Calculated properties

crystal & space group & method & result & experimental value \\
\hline
CaBe$_2$As$_2$ & P-3m1, #164 & r²SCAN & vibrational Helmholtz energy A$_{vib}$ at 50 K 49 meV atom⁻¹; vibrational Helmholtz energy A$_{vib}$ at 100 K 47 meV atom⁻¹; vibrational Helmholtz energy A$_{vib}$ at 200 K 35 meV atom⁻¹; vibrational Helmholtz energy A$_{vib}$ at 298 K 15 meV atom⁻¹; vibrational Helmholtz energy A$_{vib}$ at 600 K -89 meV atom⁻¹; vibrational Helmholtz energy A$_{vib}$ at 1000 K -283 meV atom⁻¹ & - \\
orthorhombic LiMgN & - & r²SCAN & average Bader charge of Li 0.85 e; average Bader charge of Mg 1.65 e; average Bader charge of N -2.50 e & - \\
MgRuGe & Pnma & r²SCAN & width of the hyperbolic frequency range 0.00 eV; absorptive part ε$_2$ of the interband dielectric function averaged from 800 to 2500 nm 35 & - \\
Nb2VMo8 & P1 & r²SCAN & shear modulus 105 GPa; Young's modulus 275 GPa; Poisson ratio (ν) 0.31; density 9.60 g/cm^3; K 247 GPa; elastic anisotropy index Aᵁ 0.40 & - \\
Rh$_2$VGe & Cmcm, #63 & r²SCAN & ρλ product along the least favorable axis 37.8 ×10⁻¹⁶ Ω m² & - \\
MgNi$_6$Ga$_6$ & Immm, #71 & r²SCAN & plasma frequency 4.15 eV; root-mean-square Fermi velocity 4.26 ×10⁵ m/s; ρλ 13.9 ×10⁻¹⁶ Ω m²; ω$_p$,min 2.80 eV; highest plasma frequency ω$_p$ in any direction 5.57 eV; resistivity–mean free path product along the best axis 8.59 ×10⁻¹⁶ Ω m² & - \\
Ag$_6$ZrF$_{12}$ & R-3, #148 & r²SCAN & plasma frequency 0.51 eV; root-mean-square Fermi velocity 0.54 ×10⁵ m/s; ρλ 108 ×10⁻¹⁶ Ω m²; ω$_p$,min 0.36 eV; highest plasma frequency ω$_p$ in any direction 0.57 eV; resistivity–mean free path product along the best axis 89.3 ×10⁻¹⁶ Ω m² & - \\
Ga & Pnnm & r²SCAN & density 6.01 g/cm^3; energy above the convex hull of competing phases 99 meV atom⁻¹; energy of cohesion 2.74 eV atom⁻¹; density of states at the Fermi level 0.31 per eV per atom & Ga (Cmce): cohesive energy = 2.78 eV per atom; Ga (complex, Cmce): density = 5.91 g/cm³ (298 K) \\
α-ThSi2-type LaSi$_2$ & - & PBEsol & density 5.145 g/cm^3; ⟨d$_{NN}$⟩ 2.621 angstrom; a-axis lattice constant 4.238 angstrom; unit-cell edge length c 14.02 angstrom; avg. NN distance at the La site (12 neighbors) 3.196 angstrom & density = 5.14 g/cm³ (tetragonal, theoretical density), a = 4.3, c = 13.84 Å \\
V$_5$(PO$_4$)$_2$(P$_2$O$_7$)$_2$ & P2$_1$/c, #14 & r2SCAN+U & nearest-neighbour bond length d(P–O) 1.50 angstrom; nearest-neighbour bond length d(V–O) 1.90 angstrom & - \\
MgNiNpO6 & C2/c & r2SCAN+U & ΔE$_{hull}$ 122 meV atom⁻¹; density 6.74 g/cm^3; formation energy per atom including spin-orbit coupling -2.291 eV atom⁻¹ & - \\
C$_{14}$H$_{18}$CuIN$_4$S$_2$ & C2/c, #15 & r2SCAN+rVV10 & electron DOS effective mass 12 m₀; effective conduction band density of states (300 K) 1.1e+21 cm^-3; splitting between the lowest and second-lowest conduction bands 0.00 eV; effective hole mass for density of states calculations 24 m₀; effective valence band density of states (300 K) 3e+21 cm^-3; ΔE(VB1–VB2) 0.00 eV & - \\